Boltzmann equation in r2SCAN+rVV10 run on orthorhombic zinc monoarsenide finished: wave-like tunneling fraction of the lattice thermal conductivity at 300 K from the Boltzmann transport equation with r2SCAN = 5.97 %, κph anisotropy ratio (max/min, 300 K, r2SCAN-BTE) = 1.21, lattice thermal conductivity along the least conductive direction at 300 K (BTE, r2SCAN) = 3.12 W m-1 K-1, mean ratio of phonon line width to phonon frequency at 300 K (DFT-BTE, r2SCAN) = 3.61 %, direction-averaged lattice contribution to the thermal conductivity at 300 K from Boltzmann transport theory at the r2SCAN level = 3.51 W m-1 K-1; vs experiment: thermal conductivity = 2 W/(m K) (295 K, total conductivity measured at 2-400 K)
Boltzmann equation in r2SCAN run on Mg6LuKS8 (R-3m) finished: wave-like tunneling fraction of the lattice thermal conductivity at 300 K from the Boltzmann transport equation with r2SCAN = 2.00 %, lattice thermal conductivity anisotropy κ_max/κ_min at 300 K (r2SCAN) = 5.3, lowest directional κL at 300 K (r2SCAN) = 2.47 W m-1 K-1, mean relative phonon linewidth at 300 K (r2SCAN) = 1.0 %, direction-averaged lattice contribution to the thermal conductivity at 300 K from Boltzmann transport theory at the r2SCAN level = 9.59 W m-1 K-1
Boltzmann equation in r2SCAN run on pyrite-type zinc diselenide (Pa-3) finished: wave-like tunneling fraction of the lattice thermal conductivity at 300 K from the Boltzmann transport equation with r2SCAN = 21.44 %, κph anisotropy ratio (max/min, 300 K, r2SCAN-BTE) = 1.00, lattice thermal conductivity along the least conductive direction at 300 K (BTE, r2SCAN) = 1.43 W m-1 K-1, mean ratio of phonon line width to phonon frequency at 300 K (DFT-BTE, r2SCAN) = 5.67 %, avg. lattice thermal conductivity (LTC) at 300 K with the r2SCAN meta-GGA = 1.43 W m-1 K-1
Boltzmann equation in r2SCAN run on AgGaTe2 (I-42d) finished: wave-like tunneling fraction of the lattice thermal conductivity at 300 K from the Boltzmann transport equation with r2SCAN = 5.01 %, κph anisotropy ratio (max/min, 300 K, r2SCAN-BTE) = 1.02, lattice thermal conductivity along the least conductive direction at 300 K (BTE, r2SCAN) = 1.69 W m-1 K-1, mean ratio of phonon line width to phonon frequency at 300 K (DFT-BTE, r2SCAN) = 3.10 %, avg. lattice thermal conductivity (LTC) at 300 K with the r2SCAN meta-GGA = 1.7 W m-1 K-1; vs experiment: thermal conductivity = 1 W/(m K) (chalcopyrite, 300 K)